Computed values

We ran r2SCAN+U on triclinic Ba7CrB6O18 (P-1) and found that its E above hull is 19 meV/atom and its mass per unit volume is 4.86 g cm⁻³.
When triclinic CsPTeO5 (P-1) is calculated with DFT-r2SCAN, the E above hull is 0.0 meV/atom, the E_coh per atom is 4.51 eV atom⁻¹, the mass per unit volume is 4.21 g cm⁻³ and the formation energy per atom including spin-orbit coupling is -1.931 eV atom⁻¹.
We ran r2SCAN+rVV10 on Rb3La3PaS8 (R-3m) and found that its E above hull is 28 meV/atom, its E_coh per atom is 5.24 eV atom⁻¹, its mass per unit volume is 4.02 g cm⁻³ and its formation energy per atom including spin-orbit coupling is -2.125 eV atom⁻¹.
When orthorhombic VCuK2Te4 (Fddd) is calculated with r2SCAN+rVV10, the E above hull is 21 meV/atom, the E_coh per atom is 3.31 eV atom⁻¹, the mass per unit volume is 4.49 g cm⁻³ and the formation energy per atom including spin-orbit coupling is -0.692 eV atom⁻¹.
When NaYb(CO3)2 (Pmc21) is calculated with DFT-r2SCAN, the E above hull is 31 meV/atom, the E_coh per atom is 5.67 eV atom⁻¹, the mass per unit volume is 4.90 g cm⁻³ and the formation energy per atom including spin-orbit coupling is -2.144 eV atom⁻¹.
When monoclinic Tc2KO2F9 (P2/c) is calculated with r2SCAN+rVV10, the E above hull is 0.0 meV/atom, the E_coh per atom is 4.37 eV atom⁻¹ and the mass per unit volume is 3.86 g cm⁻³.
As measured, Pb2CrO5 (C2/m) has a density of 7.01 g/cm³ (phoenicochroite) and a formation enthalpy of -1.518 eV/atom (298.15 K, acid solution calorimetry). We ran DFT-r2SCAN on phoenicochroite (lead chromate oxide) and found that its E above hull is 0.0 meV/atom, its E_coh per atom is 4.59 eV atom⁻¹, its mass per unit volume is 6.98 g cm⁻³ and its formation energy per atom including spin-orbit coupling is -1.595 eV atom⁻¹.
We ran DFT-r2SCAN on tetragonal MgCu2O4 (I41/a) and found that its E above hull is 12 meV/atom, its E_coh per atom is 4.27 eV atom⁻¹ and its mass per unit volume is 5.33 g cm⁻³.
We ran DFT-r2SCAN on LaVN3 (P1) and found that its E above hull is 80 meV/atom, its E_coh per atom is 5.82 eV atom⁻¹ and its mass per unit volume is 5.33 g cm⁻³.
We ran r2SCAN+rVV10 on Cs2AgAlSb2 (Ibam) and found that its E above hull is 22 meV/atom, its E_coh per atom is 2.81 eV atom⁻¹, its mass per unit volume is 5.31 g cm⁻³ and its formation energy per atom including spin-orbit coupling is -0.464 eV atom⁻¹.
We ran r2SCAN+rVV10 on monoclinic RbCl4F (C2/c) and found that its E above hull is 36 meV/atom, its E_coh per atom is 2.26 eV atom⁻¹ and its mass per unit volume is 2.59 g cm⁻³.
When monoclinic CrP3O9 (chromium metaphosphate) (Cc) is calculated with r2SCAN+U, the E above hull is 9 meV/atom and the mass per unit volume is 3.04 g cm⁻³.
When trigonal ZrCaCl6 (P-31c) is calculated with r2SCAN+rVV10, the E above hull is 5 meV/atom, the E_coh per atom is 4.41 eV atom⁻¹ and the mass per unit volume is 2.70 g cm⁻³.
When Ba3ScU2O9 (Cm) is calculated with r2SCAN+U, the E above hull is 26 meV/atom and the mass per unit volume is 7.37 g cm⁻³.
We ran r2SCAN+U+rVV10 on monoclinic MoTlRb2Cl6 (P21/m) and found that its E above hull is 15 meV/atom, its mass per unit volume is 3.73 g cm⁻³ and its formation energy per atom including spin-orbit coupling is -1.660 eV atom⁻¹.
When tetragonal TcNaCsO4 (I-4) is calculated with r2SCAN+rVV10, the E above hull is 109 meV/atom, the E_coh per atom is 4.62 eV atom⁻¹ and the mass per unit volume is 3.19 g cm⁻³.
When orthorhombic InOBr (indium oxybromide) (Pmmn) is calculated with r2SCAN+rVV10, the E above hull is 0.0 meV/atom, the E_coh per atom is 3.84 eV atom⁻¹ and the mass per unit volume is 5.49 g cm⁻³.
When monoclinic ZnBiKTe3 (P21/m) is calculated with r2SCAN+rVV10, the E above hull is 29 meV/atom, the E_coh per atom is 2.75 eV atom⁻¹, the mass per unit volume is 5.53 g cm⁻³ and the formation energy per atom including spin-orbit coupling is -0.591 eV atom⁻¹.
We ran DFT-r2SCAN on hexagonal NiBaNaH3 (P63/mmc) and found that its E above hull is 43 meV/atom, its E_coh per atom is 2.83 eV atom⁻¹ and its mass per unit volume is 4.26 g cm⁻³.
In the lab, SnSr2S4 (orthorhombic) shows a density of 3.76 g/cm³ (calculated from X-ray cell). When orthorhombic SnSr2S4 (Pnma) is calculated with r2SCAN+rVV10, the E above hull is 22 meV/atom, the E_coh per atom is 4.45 eV atom⁻¹, the mass per unit volume is 3.33 g cm⁻³ and the formation energy per atom including spin-orbit coupling is -1.644 eV atom⁻¹.
We ran r2SCAN+rVV10 on rhombohedral SnIn2MgBr6 (R3) and found that its E above hull is 70 meV/atom, its E_coh per atom is 2.94 eV atom⁻¹, its mass per unit volume is 4.39 g cm⁻³ and its formation energy per atom including spin-orbit coupling is -0.986 eV atom⁻¹.
When rhombohedral YKO2 (R-3m) is calculated with DFT-r2SCAN, the E above hull is 0.0 meV/atom, the E_coh per atom is 5.68 eV atom⁻¹ and the mass per unit volume is 4.15 g cm⁻³.
When tetragonal Zr2La2O5S2 (I4/mmm) is calculated with DFT-r2SCAN, the E above hull is 0.0 meV/atom, the E_coh per atom is 6.99 eV atom⁻¹ and the mass per unit volume is 5.07 g cm⁻³.
When CaSbS2Br (C2/m) is calculated with r2SCAN+rVV10, the E above hull is 8 meV/atom, the E_coh per atom is 3.87 eV atom⁻¹, the mass per unit volume is 3.82 g cm⁻³ and the formation energy per atom including spin-orbit coupling is -1.331 eV atom⁻¹.
We ran DFT-r2SCAN on rhombohedral ZrSc3K3S8 (R-3m) and found that its E above hull is 1 meV/atom, its E_coh per atom is 4.94 eV atom⁻¹ and its mass per unit volume is 2.73 g cm⁻³.
We ran r2SCAN+rVV10 on KTlCdCl6 (P312) and found that its E above hull is 5 meV/atom, its E_coh per atom is 2.81 eV atom⁻¹, its mass per unit volume is 3.60 g cm⁻³ and its formation energy per atom including spin-orbit coupling is -1.411 eV atom⁻¹.
When EuMnI4 (P2/m) is calculated with r2SCAN+U+rVV10, the E above hull is 33 meV/atom, the mass per unit volume is 5.14 g cm⁻³ and the formation energy per atom including spin-orbit coupling is -1.299 eV atom⁻¹.
We ran r2SCAN+U on tetragonal CoCaF4 (I4/mcm) and found that its E above hull is 46 meV/atom and its mass per unit volume is 3.92 g cm⁻³.
We ran r2SCAN+U on Sr2TiTaO6 (P-1) and found that its E above hull is 0.0 meV/atom, its mass per unit volume is 6.52 g cm⁻³ and its formation energy per atom including spin-orbit coupling is -3.405 eV atom⁻¹.
We ran r2SCAN+rVV10 on triclinic C34H30N4O12 (P-1) and found that its E above hull is 186 meV/atom, its E_coh per atom is 5.17 eV atom⁻¹ and its mass per unit volume is 1.53 g cm⁻³.
When Ag3PS4 (Pmn21) is calculated with DFT-r2SCAN, the E above hull is 0.0 meV/atom, the E_coh per atom is 3.24 eV atom⁻¹ and the mass per unit volume is 4.66 g cm⁻³.
When monoclinic C13H18N2O (P21) is calculated with r2SCAN+rVV10, the E above hull is 133 meV/atom, the E_coh per atom is 4.69 eV atom⁻¹ and the mass per unit volume is 1.25 g cm⁻³.